compound & space group & system & method & remark & result & experiment \\
\hline
In$_7$Sb & Fm$\bar{3}$m & - & r2SCAN & - & antimony 5p occupation number per atom 3.2; centre of gravity of the occupied Sb 5p states with respect to the Fermi energy -2.80 eV & - \\
Cr$_2$NiS$_4$ & C2/m & - & r2SCAN & the magnetic order is undecided & largest local moment 2.62 μB; magnetisation μ$_{0M}$ 0.00 T; energy advantage of parallel spin alignment over the best alternative arrangement -69 meV per magnetic atom & ordered moment = 1.57 μB (for Cr, 1.8 K, powder neutron diffraction) \\
Be4CdTe5 & I-4m2 & +1.6% uniaxial strain along [001], other dimensions held & GFN1-xTB (tight binding) & without LO-TO splitting & maximum zone-center phonon frequency (no LO-TO splitting) 622 cm-1 & - \\
C19H14NP & P-1 & - & r²SCAN+rVV10 & - & compression modulus 11 GPa & - \\